At the PBEsol level, ordered In0.8Ga0.2As0.2Sb0.8 (#160) shows a frequency of the lowest Γ-point optical mode (negative values denote imaginary frequencies) of 25.65 cm-1.

At the r2SCAN level, niobium nickel antimonide (NbNi12Sb3) (#123) shows a net spin moment of 0.00 μB/atom.

At the B1WC level, the Cu_In defect in h-InO3Y (1 of 6 replaced) shows a calculated largest eigenvalue gap in the neighborhood of the Fermi level of 2.046 eV and a calculated energy separation between the highest filled and lowest empty states of 2.046 eV. When undoped InO3Y (P63cm) is measured, the band gap is 3.8 eV (powder, diffuse reflectance edge).

At the r2SCAN level, Ca3Cl2GeO4 (#62) shows a frequency of the highest phonon mode of 786 cm-1, a frequency of the highest longitudinal optical (LO) mode at the Γ point of 786 cm-1, a first moment of the normalized phonon density of states of 292 cm-1, a Debye temperature ΘD based on the mean phonon frequency ⟨ω⟩ of 560 K, a largest gap in the phonon spectrum of 159 cm-1 and a phonon zero-point energy EZP of 54.2 meV per atom.

According to r2SCAN + spin-orbit coupling, positive charge carriers (holes) in dmitryivanovite (Al2CaO4) (remark: The holes are so heavy that they may hop rather than move in bands, which the calculation assumes) has a Seebeck coefficient (1e+18 cm⁻³ doping, 300 K) of 775 μV K⁻¹, a Seebeck coefficient (1e+19 cm⁻³ doping, 300 K) of 577 μV K⁻¹, a Seebeck coefficient (1e+20 cm⁻³ doping, 300 K) of 378 μV K⁻¹ and a Seebeck coefficient (1e+21 cm⁻³ doping, 300 K) of 173 μV K⁻¹.

At the r2SCAN level, hafnium nickel nitride (Hf3NiN) (#63) shows an enthalpy of formation of -1.08 eV/atom.

According to r2SCAN, Mg14ZnSn (P-6m2) has a reflectance at a wavelength of 450 nm of 88 %, a reflectance at a wavelength of 550 nm of 88 %, a reflectance at a wavelength of 633 nm of 88 % and a reflectance at a wavelength of 650 nm of 88 %.

According to r2SCAN shifted to the HSE06 gap + spin-orbit coupling, Cs2RbBiF6 (Fm-3m) has a direct absorption edge (α = 10 μm⁻¹) of 5.35 eV, an α at 589 nm (direct transitions only) of 0.00 per μm and an ideal solar conversion efficiency of a 0.5 micron thick PV cell without phonon-assisted absorption of 0.0 %.

According to OFR2, MoGaB4 (P6/mmm) (remark: doubtful: it relaxed to a cell whose proportions differ from the given one's by over 8%) has a V/N of 10.1 Å3/atom.

According to HSE06, BInNP (#156) (pressure: 10 GPa) has a dilatation ΔV/V of -6.018 %.

At the LDA level, OP2Zr6 (#12) shows a bulk modulus B of 160 GPa.

According to BEEF-vdW, sodium actinium lead sulfide (NaAcPb2S4) (#66) (remark: doubtful: it includes the strain energy of another functional's geometry) has an E − E(I4/mmm ordering) of 18.68 meV per atom.

At the r2SCAN level, Mg2MnSc3S8 (C2/m) shows an enthalpy of formation of -1.80 eV/atom.

According to r2SCAN, intermetallic Fe2MnAl (#123) has a principal EFG component Vzz at the Al site of -0.17 ×10²¹ V/m², a quadrupole asymmetry parameter for aluminum of 0.00, a magnitude of e²qQ/h at the Al site of 0.588 MHz and a highest nuclear quadrupole resonance frequency of aluminum of 0.177 MHz.

At the r2SCAN level, cesium thallium titanium fluoride (CsTlTiF6) (#149) shows an energy above hull (E_hull) of 52 meV per atom, an E_coh per atom of 4.64 eV/atom, a theoretical density of 4.13 g/cc and an energy of formation including the spin-orbit interaction of -3.201 eV/atom.

At the r2SCAN level, magnesium gold oxide (MgAuO2) (#65) shows a root-mean-square displacement of Mg along one axis at 0 K of 0.053 Å, a root-mean-square displacement of Au along one axis at 0 K of 0.029 Å and a root-mean-square displacement of O along one axis at 0 K of 0.054 Å.